Calculated properties

We ran PBEsol on Ti2HfGeC4 (P3m1, no. 156) and found that its cell volume per atom is 13 Å³/atom.
We ran r²SCAN+rVV10 on N2H5BF4 (C2/c, no. 15) and found that its cell volume per atom is 8 Å³/atom. As measured, it has a volume of 8.66 Å³/atom (200 K, diffraction).
We ran r²SCAN on Ruddlesden-Popper distrontium stannate (I4/mmm, no. 139) and found that its cell volume per atom is 15 Å³/atom.
When ZrSrN2 (R-3m, no. 166) is calculated with r²SCAN, the cell volume per atom is 15 Å³/atom.
When MnCo4Fe (P6/mmm, no. 191) (+1.2% uniaxial strain along [0001]) is calculated with PBEsol (remark: doubtful), the cell volume per atom is 11 Å³/atom.
We ran r²SCAN on Pt6ZrSc (R-3m, no. 166) and found that its cell volume per atom is 16 Å³/atom.
We ran HSE06 on MgSnN2 (magnesium tin nitride) (I-42d, no. 122) and found that its cell volume per atom is 14 Å³/atom.
We ran PET-MAD-S 1.6 (machine-learned potential) on PbSnTl2Te3 (Cm, no. 8) and found that its cell volume per atom is 37 Å³/atom.